Simulation summary

With r2SCAN+rVV10, we obtain for TlAuSe (space group Cmcm, no. 63) (remark: without LO-TO splitting) a maximum zone-center phonon frequency (no LO-TO splitting) of 227 cm^-1.

With r2SCAN+rVV10, we obtain for NaGeP (space group R3m) (remark: without LO-TO splitting) a maximum zone-center phonon frequency (no LO-TO splitting) of 370 cm^-1.

With PBEsol, we obtain for rock-salt InSb (remark: without LO-TO splitting) a maximum zone-center phonon frequency (no LO-TO splitting) of 108 cm^-1. Measurements on InSb (F-43m) find a highest zone-centre phonon of 184.8 cm⁻¹.

With PET-OMAD-S (machine-learned potential), we obtain for MgB2 (space group P6/mmm) (on the lattice of LuB2) (remark: without LO-TO splitting) a maximum zone-center phonon frequency (no LO-TO splitting) of 663 cm^-1.

With PBEsol, we obtain for YSc2GaN4 (space group I4/mmm, no. 139) (remark: without LO-TO splitting) a maximum zone-center phonon frequency (no LO-TO splitting) of 518 cm^-1.

With PET-OMAD-S (machine-learned potential), we obtain for PtS (space group P42/mmc) (at 5 GPa) (remark: without LO-TO splitting) a maximum zone-center phonon frequency (no LO-TO splitting) of 485 cm^-1.

With PET-OMat-S (machine-learned potential), we obtain for TiMoC (space group P3m1, no. 156) (remark: without LO-TO splitting) a maximum zone-center phonon frequency (no LO-TO splitting) of 683 cm^-1.

With r²SCAN, we obtain for TaMoW2 (space group P4/mmm) (remark: without LO-TO splitting) a maximum zone-center phonon frequency (no LO-TO splitting) of 234 cm^-1.

Calculations on HfTaNb2N4 (space group P-6m2, no. 187) with PET-MAD-S 1.6 (machine-learned potential) (remark: without LO-TO splitting) yield a maximum zone-center phonon frequency (no LO-TO splitting) of 687 cm^-1.

Calculations on PdTe2 (space group P-3m1, no. 164) (at 3 GPa) with r²SCAN (remark: without LO-TO splitting) yield a maximum zone-center phonon frequency (no LO-TO splitting) of 186 cm^-1.

Calculations on BeF2 (space group P41212, no. 92) with r2SCAN+rVV10 (remark: without LO-TO splitting) yield a maximum zone-center phonon frequency (no LO-TO splitting) of 902 cm^-1.

Calculations on YCuAs2 (space group P4/nmm) with PBEsol (remark: without LO-TO splitting) yield a maximum zone-center phonon frequency (no LO-TO splitting) of 224 cm^-1.